First-principles data

According to r2SCAN, BaSr5Ag6 (Cmmm) has an electric field gradient Vzz at Ba of -0.54 ×10²¹ V/m², a barium electric field gradient (EFG) asymmetry parameter of 0.55, a Ba quadrupolar coupling magnitude of 3.09 MHz and a highest nuclear quadrupole resonance frequency of barium of 1.62 MHz. At the r2SCAN level, trigonal InZrS2 (No. 164) shows a volume per atom of 23 Å³/atom. At the r²SCAN+rVV10 level, monoclinic Y4Te2SeS4 (No. 12) (at 300 K) shows an intragranular κ_lat along the a axis (grain size 100 nm) of 2.3 W/m-K, an intragrain lattice thermal conductivity along b for a grain size of 100 nm of 1.7 W/m-K and an intragranular κ_lat along the c axis (grain size 100 nm) of 2.3 W/m-K. At the r²SCAN+rVV10 level, monoclinic Ba2GaBiO (No. 11) shows a highest phonon frequency ω_max of 514 1/cm, a highest LO phonon frequency at Γ of 514 1/cm, a ⟨ωph⟩ of 139 1/cm, a Debye temperature θD from the average phonon frequency of 266 K, a largest frequency gap in the phonon band structure of 140 1/cm and a zero-point energy (ZPE) of 25.8 meV atom⁻¹. At the r²SCAN+U+rVV10 level, trigonal Rb3GaCr2Cl9 (No. 164) shows a ΔHf of -1.7 eV atom⁻¹. According to r²SCAN+U, tetragonal Ba2MnSi2O7 (No. 113) (at 300 K) has a median phonon mean free path for heat conduction of 41 nm, a thermal-conductivity-weighted median phonon group velocity of 2.5 km s⁻¹ and a median phonon lifetime (heat-carrying modes) of 17 ps. According to r2SCAN, cubic Yb3Ir4Ge13 (No. 223) has a DOS(EF) of 0.56 per eV per atom. According to r2SCAN, tetragonal TiCo2Al2 (No. 139) (at 6 GPa) (remark: doubtful) has a softest optical mode frequency at q = 0 (negative if unstable) of 176.0 1/cm. According to r²SCAN+rVV10, Pm-3m TiRe(100) on Fm-3m MgO(100), fit 2 (remark: this method failed a lab check: work of separation) has a work of separation (WoS) of 2.52 J/m^2. According to r²SCAN+rVV10, barium tellurium oxide glass (Ba0.45Te0.55O1.55) (remark: a learned potential made the glass) has an amorphous limit of thermal conductivity (Cahill–Pohl) at 300 K of 0.44 W/m-K, a Cahill-Pohl minimum thermal conductivity at high temperature of 0.45 W/m-K, a longitudinal sound velocity of 2.89 km s⁻¹ and a transverse sound velocity of 1.51 km s⁻¹. At the PBE0 level, ferrosilite (FeSiO3) (No. 61) shows a volume per atom of 11 Å³/atom. Experiment gives it a volume of 10.94 Å³/atom (297 K, diffraction). According to PBEsol, cubic TaCo2Al (No. 225) (-2.25% uniaxial strain along [110]) has a softest optical mode frequency at q = 0 (negative if unstable) of 196.1 1/cm. According to r²SCAN with HSE06 band edges, Se on Ga's site in Ga5P3Se3 (Pmm2) (site 2h at 0.5 0.16 0.5, in the growth that favours it most) (remark: further charges may be stable) has a defect formation energy at the valence band maximum (q = +1) of 2.82 eV, a defect formation energy at the valence band maximum (q = 0) of 2.96 eV, a defect formation energy at the valence band maximum (q = -1) of 3.30 eV, a defect formation energy at the valence band maximum (q = -2) of 4.89 eV and a defect formation energy at the valence band maximum (q = -3) of 6.39 eV. According to r²SCAN+rVV10, Bi2Te2Se(0001) [R-3m] on a SrTa2O6(101) [Pnma] substrate has a work of separation (WoS) of 0.34 J/m^2, a minimum interfacial distance of 2.68 Å and an interfacial dipole of 0.57 eV. According to r2SCAN, Fe2O5 (C2/m) (on the lattice of Ru2O5) (remark: without LO-TO splitting) has a highest optical phonon frequency at Γ of 656 1/cm. According to HSE06+D3, monoclinic C6H3Cl3 (No. 15) (at 2 GPa) has a me* of 2.83 m0.